| compound | space group | case | measured | theory | atomic volume [A^3/atom] |
|---|---|---|---|---|---|
| infinite-layer LaNiO$_2$ | - | at 5 GPa | - | HSE06 | 13 |
| WCl$_4$ | C2/m | - | - | RPBE | 34 |
| Ge$_3$Si$_2$C | Cm | -1% biaxial strain parallel to (001) | - | GFN1-xTB (tight binding) | 19 |
| Cs3AuGe4 | Pmmn | -0.5% uniaxial strain along [010] | unstrained Cs3AuGe4 (Pmmn): volume 35.69 Å³/atom (diffraction) | r²SCAN | 37 |